{"formula": "TaWTiRu", "sg": "F-43m", "xc": "DFT-PBEsol", "lowest optical phonon at the zone centre (negative if imaginary) [cm⁻¹]": 159.3, "mean linear thermal expansion coefficient at 300 K [10⁻⁶/K]": 6.458, "mean Grüneisen parameter at 300 K": 1.871, "heat capacity at constant pressure at 300 K [J/(mol K)]": 95.64, "entropy at 298.15 K [J/(mol K)]": 126.08}
{"formula": "B33 NiHf", "sg": "Cmcm", "xc": "PET-OMAD-S (machine-learned potential)", "lowest optical phonon at the zone centre (negative if imaginary) [cm⁻¹]": 99.29, "mean linear thermal expansion coefficient at 300 K [10⁻⁶/K]": 9.556, "mean Grüneisen parameter at 300 K": 1.655, "heat capacity at constant pressure at 300 K [J/(mol K)]": 48.50, "entropy at 298.15 K [J/(mol K)]": 73.96}
{"formula": "Al2Ga2N3As", "sg": "Cmm2", "xc": "PET-OMAD-S (machine-learned potential)", "lowest optical phonon at the zone centre (negative if imaginary) [cm⁻¹]": 128.0, "mean linear thermal expansion coefficient at 300 K [10⁻⁶/K]": 4.883, "mean Grüneisen parameter at 300 K": 0.865, "heat capacity at constant pressure at 300 K [J/(mol K)]": 154.08, "entropy at 298.15 K [J/(mol K)]": 149.84}
{"formula": "SnPbSi2O8", "sg": "P2/m", "xc": "DFT-r2SCAN", "lowest optical phonon at the zone centre (negative if imaginary) [cm⁻¹]": 115.0, "mean linear thermal expansion coefficient at 300 K [10⁻⁶/K]": 4.880, "mean Grüneisen parameter at 300 K": 1.228, "heat capacity at constant pressure at 300 K [J/(mol K)]": 208.8, "entropy at 298.15 K [J/(mol K)]": 189.2}
{"formula": "AlB3P2Sb2", "sg": "Cmm2", "xc": "DFT-PBEsol", "lowest optical phonon at the zone centre (negative if imaginary) [cm⁻¹]": 97.09, "heat capacity at constant pressure at 300 K [J/(mol K)]": 153.12, "entropy at 298.15 K [J/(mol K)]": 152.64}
{"formula": "MoTaAs2", "sg": "Imm2", "xc": "DFT-PBEsol", "lowest optical phonon at the zone centre (negative if imaginary) [cm⁻¹]": 126.3, "mean linear thermal expansion coefficient at 300 K [10⁻⁶/K]": 6.178, "mean Grüneisen parameter at 300 K": 1.537, "heat capacity at constant pressure at 300 K [J/(mol K)]": 94.08, "entropy at 298.15 K [J/(mol K)]": 119.20}
{"formula": "AlGaIn2Sb4", "sg": "P-4m2", "xc": "DFT-PBEsol", "lowest optical phonon at the zone centre (negative if imaginary) [cm⁻¹]": 38.71, "mean linear thermal expansion coefficient at 300 K [10⁻⁶/K]": 5.392, "mean Grüneisen parameter at 300 K": 0.615, "heat capacity at constant pressure at 300 K [J/(mol K)]": 190.72, "entropy at 298.15 K [J/(mol K)]": 322.00}
{"formula": "strontium oxide (SrO)", "sg": "P63/mmc", "xc": "PET-OMAD-S (machine-learned potential)", "lowest optical phonon at the zone centre (negative if imaginary) [cm⁻¹]": 113.1, "mean linear thermal expansion coefficient at 300 K [10⁻⁶/K]": 11.64, "thermal expansion coefficient across the c axis at 300 K [10⁻⁶/K]": 9.371, "thermal expansion coefficient along the c axis at 300 K [10⁻⁶/K]": 16.19, "mean Grüneisen parameter at 300 K": 1.347, "heat capacity at constant pressure at 300 K [J/(mol K)]": 45.44, "experiment": "SrO (Fm-3m): linear thermal expansion coefficient 14 10⁻⁶/K (ceramic), linear thermal expansion coefficient 13.1 10⁻⁶/K, heat capacity 45 J/(mol K) (298.15 K, evaluated compilation); SrO (NaCl structure, Fm-3m): Grüneisen parameter 1.68 (from thermal data); SrO (cubic, Fm-3m): linear thermal expansion coefficient 13.95 10⁻⁶/K (298 to 1473 K)"}
{"formula": "Co2GaAl", "sg": "P4/mmm", "xc": "PET-OMAD-S (machine-learned potential)", "lowest optical phonon at the zone centre (negative if imaginary) [cm⁻¹]": 192.0, "mean linear thermal expansion coefficient at 300 K [10⁻⁶/K]": 10.77, "mean Grüneisen parameter at 300 K": 1.792, "heat capacity at constant pressure at 300 K [J/(mol K)]": 90.92, "entropy at 298.15 K [J/(mol K)]": 99.28}
{"formula": "ordered Hf0.5Zr0.5O2", "sg": "P21/m", "xc": "DFT-r2SCAN", "lowest optical phonon at the zone centre (negative if imaginary) [cm⁻¹]": 86.66, "mean linear thermal expansion coefficient at 300 K [10⁻⁶/K]": 6.590, "mean Grüneisen parameter at 300 K": 1.270, "heat capacity at constant pressure at 300 K [J/(mol K)]": 56.13, "entropy at 298.15 K [J/(mol K)]": 53.31}
{"formula": "Be2MgSe3", "sg": "Cc", "xc": "DFT-r2SCAN", "lowest optical phonon at the zone centre (negative if imaginary) [cm⁻¹]": 81.37, "mean linear thermal expansion coefficient at 300 K [10⁻⁶/K]": 7.029, "mean Grüneisen parameter at 300 K": 0.815, "heat capacity at constant pressure at 300 K [J/(mol K)]": 127.38, "entropy at 298.15 K [J/(mol K)]": 150.42}
{"formula": "tetragonal germanium phosphide (GeP)", "xc": "DFT-r2SCAN", "lowest optical phonon at the zone centre (negative if imaginary) [cm⁻¹]": 213.2, "mean linear thermal expansion coefficient at 300 K [10⁻⁶/K]": 12.02, "thermal expansion coefficient across the c axis at 300 K [10⁻⁶/K]": 15.19, "thermal expansion coefficient along the c axis at 300 K [10⁻⁶/K]": 5.672, "mean Grüneisen parameter at 300 K": 1.412, "heat capacity at constant pressure at 300 K [J/(mol K)]": 46.58, "experiment": "GeP (C2/m): heat capacity 44.36 J/(mol K) (298.15 K, low-temperature calorimetry)"}
{"formula": "In4PAsN2", "sg": "P-42m", "xc": "PET-OMAD-S (machine-learned potential)", "lowest optical phonon at the zone centre (negative if imaginary) [cm⁻¹]": 74.27, "mean linear thermal expansion coefficient at 300 K [10⁻⁶/K]": 5.655, "mean Grüneisen parameter at 300 K": 0.814, "heat capacity at constant pressure at 300 K [J/(mol K)]": 175.68, "entropy at 298.15 K [J/(mol K)]": 238.16}
{"formula": "RuO2", "sg": "Pa-3", "xc": "PET-OMAD-S (machine-learned potential)", "lowest optical phonon at the zone centre (negative if imaginary) [cm⁻¹]": 224.2, "mean linear thermal expansion coefficient at 300 K [10⁻⁶/K]": 4.935, "mean Grüneisen parameter at 300 K": 1.386, "heat capacity at constant pressure at 300 K [J/(mol K)]": 53.37, "entropy at 298.15 K [J/(mol K)]": 40.71, "experiment": "RuO2 (P42/mnm): linear thermal expansion coefficient 3.6 10⁻⁶/K (polycrystal, 293 K), heat capacity 56.5 J/(mol K) (298 K)"}
{"formula": "Ag2SrSe2", "sg": "P-3m1", "xc": "DFT-PBEsol", "lowest optical phonon at the zone centre (negative if imaginary) [cm⁻¹]": 50.09, "mean linear thermal expansion coefficient at 300 K [10⁻⁶/K]": 19.47, "thermal expansion coefficient across the c axis at 300 K [10⁻⁶/K]": 21.39, "thermal expansion coefficient along the c axis at 300 K [10⁻⁶/K]": 15.62, "mean Grüneisen parameter at 300 K": 1.955, "heat capacity at constant pressure at 300 K [J/(mol K)]": 125.90}
{"formula": "GaMoTi2", "sg": "Fm-3m", "xc": "DFT-PBEsol", "lowest optical phonon at the zone centre (negative if imaginary) [cm⁻¹]": 161.4, "mean linear thermal expansion coefficient at 300 K [10⁻⁶/K]": 7.915, "mean Grüneisen parameter at 300 K": 1.536, "heat capacity at constant pressure at 300 K [J/(mol K)]": 94.72, "entropy at 298.15 K [J/(mol K)]": 116.16}